{"formula": "rhombohedral Ba2PI", "sg": "R-3m", "xc": "BLYP+D3(BJ)", "computed smallest direct gap [eV]": 1.566}
{"formula": "CdBe4SSe4", "sg": "Imm2", "case": "neutral Se vacancy (3-fold site), 30-atom cell", "xc": "HSE06@PBE", "computed widest gap near the Fermi level [eV]": 3.006, "computed gap between filled and empty levels [eV]": 3.006}
{"formula": "orthorhombic LiNaS", "sg": "Imm2", "xc": "PET-OMat-S (machine-learned potential)", "energy of mixing from Li2S and Na2S in the Fm-3m structure [meV/atom]": 75.28}
{"formula": "MnGe2F6", "sg": "Ibam", "xc": "r²SCAN+U", "largest atomic moment [μB]": 4.25, "magnetisation [T]": 0.00, "lead of parallel spins over the best other order [meV per magnetic atom]": -1}
{"formula": "monoclinic CaH2P2O7", "sg": "C2/c", "xc": "r2SCAN", "density [g/cm³]": 2.50, "energy above competing phases [meV/atom]": -9, "cohesive energy [eV/atom]": 5.11}
{"formula": "MoMn2Ge5", "sg": "P-4n2", "xc": "r2SCAN", "density [g/cm³]": 7.63, "energy above competing phases [meV/atom]": 117, "cohesive energy [eV/atom]": 3.95, "states at Fermi level [per eV per atom]": 0.24}
{"formula": "tetragonal W2Si3", "sg": "I4/mmm", "xc": "LDA", "formation energy [eV per atom]": -0.20}
{"formula": "tetragonal CuGd2O4", "sg": "I4/mmm", "xc": "r2SCAN", "density [g/cm³]": 8.22, "energy above competing phases [meV/atom]": -1, "cohesive energy [eV/atom]": 6.20}
{"formula": "zincblende BP", "case": "+1% uniaxial strain along [111]", "xc": "PBE+D3(BJ)", "computed band gap [eV]": 1.18, "lab value": "unstrained BP (zinc blende, F-43m): band gap = 2.0 eV"}
{"formula": "orthorhombic PdCoCsF5", "sg": "Imma", "xc": "r²SCAN+rVV10", "density [g/cm³]": 5.16, "energy above competing phases [meV/atom]": 14, "cohesive energy [eV/atom]": 4.04}
{"formula": "hexagonal InPd2Y", "sg": "P6_3/mmc", "xc": "r2SCAN", "volume [Å³ per atom]": 20.0}
{"formula": "cubic BaCl2", "xc": "PBEsol", "bulk modulus [GPa]": 34, "lab value": "BaCl2 (Pnma): bulk modulus = 47.2 GPa"}
{"formula": "tetragonal HgTlBr3", "sg": "P4/mmm", "xc": "r²SCAN+rVV10", "density [g/cm³]": 7.02, "energy above competing phases [meV/atom]": 15, "cohesive energy [eV/atom]": 2.22}
{"formula": "monoclinic PdP2H2", "sg": "P2_1/c", "case": "native H interstitial", "xc": "the study of a defect (r²SCAN+rVV10, against HSE06's band edges)", "defect's formation energy in mid-gap, under the growth that favours it [eV]": 1.40}
{"formula": "tetragonal ReOs2O6", "sg": "P4_2/mnm", "xc": "PBEsol", "largest atomic moment [μB]": 0.57, "magnetisation [T]": 0.00, "size of the spin polarisation at Fermi level [%]": 0.0, "lead of parallel spins over the best other order [meV per magnetic atom]": -12}
{"formula": "hcp Re", "sg": "P6_3/mmc", "xc": "AM05", "volume [Å³ per atom]": 14.5, "lab value": "volume = 14.71 Å³/atom (diffraction)"}
{"formula": "CuI with 30% CuBr, doped with 10^19.5 cm⁻³ Zn, grown at 350 °C with anion share 0.6", "xc": "VASP (PBEsol with hybrid band edges)", "log10 of the holes per cm³": 18.32, "acceptor level [eV]": 0.176}
{"formula": "Li3Ga2", "sg": "R-3m", "case": "+5.4% shear strain between [0001] and [11-20]", "xc": "r2SCAN", "phonon-limited resistivity at 300 K [μΩ cm]": 12.7}
{"formula": "cubic ZrNbPb2O6", "sg": "Fm-3m", "case": "+1.5% uniaxial strain along [110]", "xc": "r²SCAN+rVV10", "density of states within about 0.2 eV of the Fermi level [states/eV per atom]": 0.371, "energy relative to the unstrained cell [meV/atom]": 0.771, "uniaxial stress, positive in tension [GPa]": 1.319}
{"formula": "tetragonal CdTi2", "sg": "I4/mmm", "xc": "PET-OMAD-S (machine-learned potential)", "volume [Å³ per atom]": 17.6, "lab value": "volume = 18.36 Å³/atom (diffraction)"}
{"formula": "InSbO4", "sg": "P2/c", "case": "(010) surface", "xc": "band alignment in G0W0 (on r²SCAN's bands)", "surface ionisation energy by G0W0 [eV]": 8.87, "surface electron affinity by G0W0 at the most stable face [eV]": 5.42}
{"formula": "monoclinic WY2O6", "sg": "C2/m", "xc": "r2SCAN", "density [g/cm³]": 5.36, "cohesive energy [eV/atom]": 6.89, "lab value": "WY2O6 (P21/m): density = 6630 kg/m³"}
{"formula": "orthorhombic P4S", "sg": "Amm2", "xc": "r2SCAN", "computed least direct gap [eV]": 1.82}
{"formula": "orthorhombic Li3B5O9", "sg": "P2_12_12_1", "xc": "r2SCAN", "density [g/cm³]": 2.37, "energy above competing phases [meV/atom]": 67, "cohesive energy [eV/atom]": 6.12}